Calculated properties

BiNi2Te2 (space group P63/mmc)
functional: r²SCAN+rVV10
shortest Ni–Te bond length: 2.56 angstrom
shortest Bi–Ni bond length: 2.69 angstrom

Y5Mo2O12 (space group C2)
functional: r²SCAN+U
calculated band gap: 1.2 eV

hexagonal close-packed lutetium
functional: AM05
longitudinal sound velocity: 3.04 km/s
transverse sound velocity vt: 1.84 km/s
Debye temp.: 199 K
lab value: longitudinal speed of sound = 2.765 km/s (293 K), transverse speed of sound = 1.574 km/s (293 K), Debye temperature = 185 K (hcp)

C16H14O10 (space group P-1)
functional: r²SCAN+rVV10
mean C Bader volume: 8.8 Å^3
mean H Bader volume: 3.2 Å^3
mean O Bader volume: 16.5 Å^3

stannite Ag2CdSnS4, F_S defect, at the defect's most favorable μ limit
functional: r²SCAN+rVV10 with HSE06 band edges
formation energy at the VBM for charge state +1: 0.35 eV
formation energy at the VBM for charge state -1: 2.41 eV

chalcopyrite Ga0.5Al0.5P (001), terminated by a half-occupied layer of P, with GaAl beneath, from the bulk band edges
functional: HSE06
valence band maximum below the vacuum level: 6.1 eV

Sr3GeS2 (space group C2/m)
functional: r²SCAN+rVV10
K0: 45 GPa

Rb2TcI4Br2 (space group C2/m)
functional: r²SCAN+rVV10
modulus of rigidity: 6.9 GPa
E-modulus: 18.1 GPa
Poisson ratio (ν): 0.30
ρ_calc: 4.70 g cm⁻³
bulk modulus of elasticity: 15.2 GPa
universal anisotropy index A^U: 0.68

NbCoSn half-Heusler
functional: r2SCAN
a-axis lattice thermal conductivity at 300 K (r2SCAN, phonon BTE): 22.62 W m⁻¹ K⁻¹
κ_lat,b (300 K, BTE, r2SCAN): 22.62 W m⁻¹ K⁻¹
κph ∥ c (300 K, BTE, r2SCAN): 22.62 W m⁻¹ K⁻¹
thermal-conductivity-weighted median phonon mean free path at 300 K from r2SCAN BTE calculations: 56.6 nm
average lattice thermal conductivity κL at 300 K without isotope scattering (Boltzmann transport equation, r2SCAN): 23.33 W m⁻¹ K⁻¹
4-phonon to total scattering rate ratio for heat-carrying modes (phonon BTE, r2SCAN, 300 K): 3.0 %
lab value: thermal conductivity = 10.8 W/(m K) (polycrystal, 95% dense, 295 K, less the electrons' part, laser flash), thermal conductivity = 9.8 W/(m K) (polycrystal, 323 K, less the electrons' part, laser flash)

Cs3TlCo2Br8 (space group P-3m1)
functional: r²SCAN+U+rVV10
mh (∥ ab): 3.7 m₀
effective hole mass along the crystallographic c axis: 5.7 m₀

CaAgGe2 (space group Pnma)
functional: r2SCAN
enthalpy of formation: -0.4 eV/atom

Sm2UN4 (space group Pbam)
functional: r2SCAN
electron effective mass along c: 2.0 m₀
conduction-band effective mass along a: 2.1 m₀
electron effective mass along the b axis: 7.4 m₀